Co2Si (Pnma): calculated and measured properties

Volume
- calculated, vdW-DF3-opt2: 10.45 Å³/atom
- calculated, PBE+D3: 10.28 Å³/atom
- calculated, PET-OMat (a learned potential that was trained on PBE), at its own relaxed structure and not DFT's: 10.65 Å³/atom
- calculated, vdW-DF2: 11.4 Å³/atom
- calculated, DFT (LDA): 9.98 Å³/atom
- calculated, DFT-r2SCAN: 10.44 Å³/atom
- calculated, rev-vdW-DF2: 10.49 Å³/atom
- calculated, BLYP: 11.18 Å³/atom
- calculated, PBE0: 10.87 Å³/atom
- calculated, SevenNet-0 (machine-learned potential): 10.67 Å³/atom
- calculated, DFT-PBE: 10.63 Å³/atom
- calculated, DFT-PBEsol: 10.25 Å³/atom
- calculated, DFT-HSE06: 11.08 Å³/atom
- calculated, CHGNet 0.3.0 (machine-learned potential): 10.83 Å³/atom
- measured: 10.89 Å³/atom (diffraction)

Heat capacity at 300 K
- calculated, r2SCAN, quasi-harmonic to first order, at constant pressure, with the electrons' part, if any: 67.8 J/(K mol Co2Si)
- measured: 70.67 J/(mol K) (heat capacity, 298.15 K)

Density
- calculated, DFT-PBE: 7.6 g/cm³
- calculated, OFR2: 7.83 g/cm³
- calculated, DFT-PBEsol: 7.882 g/cm³
- calculated, revTPSS: 7.9 g/cm³
- calculated, r2SCAN+rVV10: 7.8 g/cm³
- calculated, DFT-r2SCAN: 7.74 g/cm³
- measured: 7.46 g/cm³ (X-ray)

Thermal expansion at 300 K
- calculated, r2SCAN, quasi-harmonic to first order: 10.3 10⁻⁶/K
- calculated, DFT-r2SCAN: 11 10⁻⁶/K
- measured: 9.4 10⁻⁶/K

Young's modulus
- calculated, r2SCAN+rVV10: 311 GPa
- calculated, DFT-PBEsol: 314 GPa
- calculated, DFT-r2SCAN: 302 GPa
- measured: 150 GPa

Band gap
- calculated, DFT-r2SCAN: 0.00 eV
- calculated, r2SCAN+rVV10: 0.00 eV
- calculated, revTPSS: 0.00 eV
- calculated, OFR2: 0.00 eV
- calculated, DFT-PBE: 0.00 eV
- calculated, SCAN: 0.00 eV
- calculated, DFT-HSE06: 0.00 eV
- calculated, PBEsol+DMFT: 0.00 eV
- calculated, DFT-PBEsol: 0.00 eV
- calculated, DFT (LDA): 0.00 eV
- calculated, MVS: 0.00 eV
- measured: 0 eV (metallic, no gap)